Co3Sn4 (#12) by DFT (r2SCAN) -> volume per atom 17.9 Å³/atom
BaSrZrTiO6 (#216), [001] axis strained uniaxially by +1.5% by DFT (r2SCAN) -> volume per atom 13.5 Å³/atom
TaSe (#12) by r²SCAN+rVV10 -> volume per atom 19.0 Å³/atom
NiCu3Ag2 (#164), [0001] axis strained uniaxially by +1% by EAM (force field) -> volume per atom 14.0 Å³/atom
rock salt InAs by GFN1-xTB (tight binding) -> volume per atom 19.5 Å³/atom; vs experimental value: InAs (F-43m): volume = 27.79 Å³/atom (diffraction)
Ta4O (#139) by DFT-PBEsol -> volume per atom 15.1 Å³/atom
Na3ErSc2Se6 (#12) by DFT (r2SCAN) -> volume per atom 23.7 Å³/atom
Zr3PdPt2Zn3In3 (Imm2) by PET-OMAD-S (machine-learned potential) -> volume per atom 17.5 Å³/atom
NbRuN2 (#26) by DFT (r2SCAN) -> volume per atom 12.0 Å³/atom
La3Cu6Ga5 (Immm) by DFT (r2SCAN) -> volume per atom 18.1 Å³/atom
La6NiIr2Pt (#146) by DFT (r2SCAN) -> volume per atom 29.9 Å³/atom
TiVRu2 (P4/mmm) by DFT (r2SCAN) -> volume per atom 13.9 Å³/atom